Simulation summary

rhombohedral NiGeO3 (space group R-3) by TASK -> largest spin moment on one atom 1.698 μB
Mn3V2O8 (space group P-1), on the lattice of Zn3V2O8 by DFT-PBEsol -> largest spin moment on one atom 3.931 μB [expt.: unstrained Mn3V2O8 (Cmce): ordered moment 3.9 μB (for Mn, 3.04 K, neutron powder diffraction)]
cubic Na2UBr6 (space group Fm-3m) by PBEsol+SOC -> largest spin moment on one atom 1.658 μB, largest orbital moment on one atom, in size 3.214 μB
MnRh2WO8 (space group P2/m) by DFT-HSE06 -> largest spin moment on one atom 3.080 μB
orthorhombic Al3VO4Cl4 (space group Fmm2) by r2SCAN0 -> largest spin moment on one atom 1.643 μB
tetragonal CoNi4Fe3 (space group I4/mmm), using the CoPt4Fe3 cell parameters by DFT-r2SCAN -> largest spin moment on one atom 3.346 μB